Calculated properties

Crystal & Space group & System & lab value & Theory & γel [mJ/(mol K²)] \\
\hline
NbPtS₂Se₂ & Pm & - & - & PBEsol+DMFT & 7.482 \\
TiVWMn & F-43m & - & - & PBEsol+DMFT & 13.668 \\
Co₂NiGa₃ & P4/mmm & - & - & PBEsol+DMFT & 9.342 \\
Sr₃Nb₂TiO₉ & P-3m1 & - & - & PBEsol+DMFT & 13.94 \\
beta-Cr2N & P-31m & - & - & PBEsol+DMFT & 12.462 \\
NbZn₂Tl & P4/mmm & - & - & PBEsol+DMFT & 2.944 \\
titanium monoselenide (TiSe) & P-6m2 & fixed ZrSe cell & - & PBEsol+DMFT & 1.102 \\
Ti₆C₂N & P4₂/mnm & - & - & PBEsol+DMFT & 18.639 \\
ZrTaCoSi₂ & F222 & - & - & PBEsol+DMFT & 25.415 \\
Ti₃Te₄ & R-3m & - & - & PBEsol+DMFT & 66.080 \\
thiospinel NiRh₂S₄ & - & - & - & PBEsol+DMFT & 11.620 \\
RhNiCu₂ & Fm-3m & - & - & PBEsol+DMFT & 43.00 \\
SrMoPO₂ & P4/mmm & pressure: 8 GPa & - & PBEsol+DMFT & 4.450 \\
TaMoCo₅Pt & P4/mmm & - & - & PBEsol+DMFT & 34.912 \\
MnB & Cmcm & - & MnB (Pnma): Sommerfeld coefficient 5.48 mJ/(mol K²) & PBEsol+DMFT & 23.94 \\
NaRuO₃ & R-3c & - & - & PBEsol+DMFT & 26.820 \\
Hf₂Ti₂N & Cmmm & - & - & PBEsol+DMFT & 8.490 \\
ordered Hf₀.₅Zr₀.₅RuP & P-4m2 & - & - & PBEsol+DMFT & 8.049 \\
Ti4MnRh3 & P4/mmm & - & - & PBEsol+DMFT & 16.936 \\
Sc₂CoIn & P4/mmm & biaxially strained by -1% in the (100) plane & - & PBEsol+DMFT & 12.696 \\
(001)-oriented Nb₂W surface & I4/mmm & 9.7 Å thick & - & PBEsol+DMFT & 12.828 \\
CoCuInSb & P2/m & - & - & PBEsol+DMFT & 6.524 \\
(100)-oriented V₂Ni₃ surface & Cmcm & 6.3 Å thick & - & PBEsol+DMFT & 63.20 \\
palladium trifluoride (PdF3) & R-3c & - & - & PBEsol+DMFT & 13.320 \\
HfNb₂MoO₆ & R3 & fixed HfV₂MoO₆ cell & - & PBEsol+DMFT & 18.60 \\
niobium dioxide (NbO2) & P4₂/mnm & fixed TiO₂ cell & - & PBEsol+DMFT & 5.115 \\
Nb₄NiP & P4/mcc & - & - & PBEsol+DMFT & 12.234 \\
Ni₃Sn & I4/mmm & - & Ni3Sn (P63/mmc): Sommerfeld coefficient 9 mJ/(mol K²) (from the heat capacity, on a polycrystal) & PBEsol+DMFT & 7.296 \\
(100)-oriented CrIr₂Rh surface & I4/mmm & 3.8 Å thick & - & PBEsol+DMFT & 16.808 \\
TiAuIn2 & P4/mmm & -2.4% uniaxial strain along [001] & - & PBEsol+DMFT & 5.944 \\
Mo₃Ge & Pm-3m & - & - & PBEsol+DMFT & 8.700 \\
Al3W2V & P4/mmm & - & - & PBEsol+DMFT & 18.348 \\